- Ba3Al2Si4 in C2/m: r2SCAN volume per atom 26.8 Å^3/atom
- B3CHf2 in Imm2, #44: PET-OMat-S (machine-learned potential) volume per atom 9.6 Å^3/atom
- Mn2SiO3(OH)2·H2O in Pca21, #29: r2SCAN+U+rVV10 volume per atom 9.3 Å^3/atom; vs experimental value: volume = 9.39 Å³/atom (diffraction)
- D019 Ti3In in P63/mmc, +1% uniaxial strain along [1-100]: SevenNet-l3i5 (machine-learned potential) volume per atom 18.2 Å^3/atom
- AlIr2Zn in P4/mmm, #123: r2SCAN volume per atom 13.4 Å^3/atom
- O5Pd2S in P-1, #2: r2SCAN+rVV10 volume per atom 14.2 Å^3/atom
- HoMg in Pm-3m, #221: r2SCAN volume per atom 26.9 Å^3/atom; vs experimental value: volume = 26.79 Å³/atom (diffraction)
- Br4CsTi in C2/c, #15: r2SCAN+U+rVV10 volume per atom 37.4 Å^3/atom
- YbOCl in R-3m, -2% uniaxial strain along [11-20]: HSE06+D3 volume per atom 18.1 Å^3/atom
- AsBiLa2 in P4/mmm, #123, at 0.5 GPa: r2SCAN volume per atom 33.1 Å^3/atom
- BiCdHSr in P4/nmm, #129: r2SCAN volume per atom 24.3 Å^3/atom
- AlN2Y in P3m1, #156, -0.5% biaxial strain in the (10-10) plane: r2SCAN volume per atom 14.2 Å^3/atom